DFT results

formula, symmetry, case, lab value, method, remark, result
orthorhombic AgAsS3, #62, -, -, r2SCAN+rVV10, -, electron effective mass along [100] 0.91 m_0; b-axis electron effective mass 1.2 m_0; electron effective mass me* along the c direction 2.2 m_0
spinel MnCr2S4, Fd-3m, -, -, r²SCAN, -, crystallographic density Dx 3.70 g/cm3; ΔE vs. competing phases -26 meV atom⁻¹; E_coh 4.25 eV atom⁻¹
Nb2AuN, Cmcm, -, -, r²SCAN, -, average interband dielectric loss factor ε″ over the 800–2500 nm band 41
tetragonal Zr3TiO8, #121, -, -, an optimally tuned hybrid with spin-orbit coupling, -, theoretical band gap Eg 5.55 eV
rhombohedral Yb2FeAl3, #166, -, -, r²SCAN, -, imaginary part of the interband dielectric function at 0.5 eV 65; imaginary part of the interband dielectric function at 0.75 eV 61; imaginary part of the interband dielectric function at 1 eV 39; imaginary part of the interband dielectric function at 1.25 eV 34; imaginary part of the interband dielectric function at 1.5 eV 28; imaginary part of the interband dielectric function at 2 eV 19
monoclinic Ag2GaAl, #15, -, -, r²SCAN, -, second-order elastic constant C46 0.4 GPa
trigonal Al2B4As3Sb3, #156, -, -, PET-MAD-S 1.6 (machine-learned potential), -, min. optical phonon freq. at Γ (imag. as negative) 51.25 cm-1
rhombohedral Sr3MgPtO6, #167, nitrogen incorporated on the oxygen sublattice, -, r2SCAN with HSE06 band edges, -, "ZPL (e⁻ capture at q = 0) 2.37 eV; lattice reorganization energy λ (e⁻ capture, initial q = 0) 0.78 eV; mean phonon energy of the q → q − 1 electron-capture transition with q = 0 55 meV; lower bound on the Huang–Rhys factor S for electron capture in charge state 0 14.2; Eem (radiative e⁻ capture, initial charge 0) 1.59 eV"
monoclinic HgTeS3, #14, -, -, r²SCAN, -, crystallographic density Dx 5.27 g/cm3; ΔE vs. competing phases 61 meV atom⁻¹; E_coh 2.35 eV atom⁻¹
chalcopyrite ZnSiSb2, -, -, -, HSE06+D3, -, heat of formation 0.03 eV atom⁻¹
RbOH·H2O, Cmc21, -, -, r²SCAN, -, rms displacement of H along the a axis at 298 K 0.183 Å; rms vibrational amplitude of H in the b direction at 298 K 0.196 Å; rms displacement of H along c at 298 K 0.191 Å
polar orthorhombic hafnium(IV) oxide, #29, oxygen divacancy, -, PBE0, -, complex binding energy (positive if bound) for (V(O)-V(O))[+4] formed from V(O)[+2] + V(O)[+2] -0.15 eV; complex binding energy (positive if bound) for (V(O)-V(O))[+2] formed from V(O)[+1] + V(O)[+1] -0.03 eV; complex binding energy (positive if bound) for (V(O)-V(O))[+1] formed from V(O)[0] + V(O)[+1] 0.12 eV; complex binding energy (positive if bound) for (V(O)-V(O))[0] formed from V(O)[0] + V(O)[0] 0.07 eV; complex binding energy (positive if bound) for (V(O)-V(O))[−2] formed from V(O)[−1] + V(O)[−1] 0.38 eV; complex binding energy (positive if bound) for (V(O)-V(O))[−4] formed from V(O)[−2] + V(O)[−2] 0.60 eV
cubic Tb4PtGa12 (1 1 1), #229, "terminated by Pt over 3 Ga and, on the other side, terminated by 3 Ga over Tb4Ga6", -, r²SCAN, -, average surface energy 1.19 J/m^2; isotropic part of the mean tensile surface stress 2.1 N/m
trigonal LaInTeO6, #149, -, -, r²SCAN, -, largest linear electro-optic coefficient 1.65 pm/V; (n³r)_max 12.0 pm/V; largest n³r divided by the dielectric constant along the field 0.89 pm/V
Al7NP6, R3m, -, -, vdW-DF2, -, theoretical band gap Eg 0.84 eV
ZnMnTi(PO4)3, Cc, -, -, r2SCAN+U, -, μ_0M_s 0.22 T
tetragonal TiW4Si10, #139, -, -, r²SCAN, -, mean Bader charge on titanium atoms 1.24 e; mean Bader charge on tungsten atoms 0.13 e; mean Bader charge on silicon atoms -0.17 e
HfTi2N, Cmmm, -, -, r²SCAN, -, per-axis rms displacement of Hf atoms from equilibrium at 0 K 0.029 Å; per-axis rms displacement of Ti atoms from equilibrium at 0 K 0.038 Å; per-axis rms displacement of N atoms from equilibrium at 0 K 0.051 Å
monoclinic Sr8Fe2Ru2O13, #12, -, -, r2SCAN+U, -, zz component of the Fe electric-field-gradient tensor in its principal axis system 5.35 ×10²¹ V/m²; Fe-site field-gradient asymmetry parameter 0.29; zz component of the Ru electric-field-gradient tensor in its principal axis system 8.83 ×10²¹ V/m²; Ru-site field-gradient asymmetry parameter 0.66; unsigned quadrupole coupling constant (QCC) of Ru 98.2 MHz; highest Ru NQR frequency 27.5 MHz
trigonal VTiS3Se, #156, -, -, rVV10, -, bulk modulus B0 40 GPa
orthorhombic La12Pd5Sn, #71, -, -, r²SCAN, -, "ħω_p 2.01 eV; vF,rms 2.24 ×10⁵ m/s; ρ0 × λ 29.6 ×10⁻¹⁶ Ω m²; lowest plasma frequency ωp 1.98 eV; maximum plasma frequency 2.05 eV; product of resistivity and electron mean free path along the most favourable axis 28.8 ×10⁻¹⁶ Ω m²"
rhombohedral K7BaLu2B15O30, #155, -, -, r²SCAN, -, elastic shear modulus 15.6 GPa; elastic modulus (E) 43.1 GPa; Poisson's ratio (μ) 0.38; crystallographic density Dx 3.07 g/cm3; bulk modulus −V(∂P/∂V) 58.5 GPa; A^U 13
rhombohedral TbOF, -, -, -, r²SCAN, -, bulk modulus B0 151 GPa
rhombohedral lithium aluminium oxide, #166, -, "LiAlO2 (P41212): formation enthalpy = -1190 kJ/mol, or -3.08 eV/atom (298 K, Kubaschewski's thermochemical tables)", r2SCAN+D3(BJ), doubtful: it includes the strain energy of another functional's geometry, heat of formation -2.82 eV atom⁻¹